Within r²SCAN, Ni3O [P6322] is found to have a magnetic moment of 0.73 μB per atom.

YCrS3 [Pnma] was studied in r²SCAN, where its atomic volume equals 18.2 Å³/atom.

hexagonal Laves phase MgIr2 was studied in r²SCAN, where its E_f equals -0.32 eV/atom.

SbTaBr8 [P2/m] was studied in PBE0@PBE, where its calculated minimum direct energy gap equals 1.886 eV.

Within r²SCAN, Y2MgZn2 [P4/mbm] is found to have a magnetic moment of 0.00 μB per atom.

Within HSE, tetragonal PdO [P42/mmc] is found to have a calculated minimum direct energy gap of 0.929 eV. In the lab, it shows an optical gap of 0.6 eV (298 K, diffuse reflectance).

YCu2ScTe4 [P2/m] was studied in HSE, where its E_f equals -1.04 eV/atom.

Within r2SCAN+rVV10, Sc2Ir6C [Fm-3m] is found to have an E_f of -0.67 eV/atom.

L12 YPt3 [Pm-3m] (compare: elements) was studied in GGA-PBE, where its V_atom (PBE) equals 17.52 Å³/atom and its GGA-PBE formation energy E_form equals -0.988 eV/atom. Measurements on it find a volume of 16.93 Å³/atom (diffraction) and a formation enthalpy of -347.6 kJ/mol (direct synthesis calorimetry).

An interstitial hydrogen atom (H_i) in BaPt3 [I4_1/amd] was studied in r²SCAN, where its binding energy for single-H insertion equals 0.14 eV, its volume change on inserting one H atom equals 4.1 Å3 and its net spin moment change of the simulation cell after inserting one hydrogen atom equals 0.00 μ_B.

Within PBE+D3(BJ), a sheet of HfS3 [P21/m] (2 layers) is found to have a cleavage energy of 0.42 J m⁻².

KCoCrF6 [F-43m] was studied in r²SCAN, where its max. atomic moment equals 2.61 μ_B, its spontaneous magnetization equals 0.57 T and its energy gain of the FM state over the most stable alternative spin configuration equals 13 meV per magnetic atom.

Within PBEsol+U+V (U and V by linear response), K2Fe(CO3)2 [C2/m] is found to have a maximum local magnetic moment (PBEsol+U+V) of 3.50 μ_B.

PuCo3B2 [P6/mmm] was studied in r²SCAN, where its theoretical density equals 11.34 g/cm^3, its decomposition energy ΔE_d (compound minus competing phases) equals -3 meV/atom, its cohesive energy E_c equals 5.30 eV/atom and its D(E_F) equals 0.60 per eV per atom.

Cs4PtAu3 [C2/m] was studied in r2SCAN+rVV10, where its minimum plasma energy over polarizations equals 1.36 eV, its total solar absorptance of a smooth, flat surface equals 67 %, its −ε′/ε″ (1064 nm) equals 1.59, its reflectivity at 1064 nm equals 40 %, its visible light transmission (VLT) at 10 nm film thickness equals 71 % and its reflectance difference between polarizations at 1064 nm equals 76 points.

MgZnO2 [R-3m] (-1.6% uniaxial strain along [1-100]) was studied in rigid-ion Morse (force field), where its atomic volume equals 9.2 Å³/atom.

Within Stillinger-Weber (force field), Cd3HgSeTe3 [R3m] is found to have an atomic volume of 32.3 Å³/atom.

A neutral C interstitial in Hf2InC MAX phase [P63/mmc] (32-atom cell, from the pure elements) was studied in DFT-LDA, where its ΔE_f equals 2.58 eV.

CoPtCuAl3 [P4mm] was studied in PET-OMat-S (machine-learned potential), where its bulk modulus B_0 equals 149 GPa.

Within GGA-PBE, SrLa2Ir3Sn3 [Amm2] is found to have a magnetic moment of 0.00 μB per atom.

Within GGA-PBEsol, aluminium arsenide (-1% biaxial strain in the (111) plane) is found to have an atomic volume of 22.6 Å³/atom. In experiments on unstrained AlAs (F-43m), the volume is 22.67 Å³/atom (diffraction).

Within GGA-PBEsol, Li2O [Fm-3m] (at 3 GPa) is found to have a lowest q = 0 optical phonon frequency ν_opt (minus sign if imaginary) of 479.1 cm-1, an isotropic average of the lattice thermal conductivity tensor at 300 K of 27.13 W/m·K and a direction-averaged lattice contribution to the thermal conductivity at 300 K with every element isotopically pure of 28.29 W/m·K.

Mn2Co2C [P4/mmm] was studied in GGA-PBE, where its atomic volume equals 10.7 Å³/atom.

TaWSi4 [P4/mmm] was studied in rev-vdW-DF2, where its theoretical density equals 9.35 g/cm^3, its decomposition energy ΔE_d (compound minus competing phases) equals 32 meV/atom and its D(E_F) equals 0.20 per eV per atom.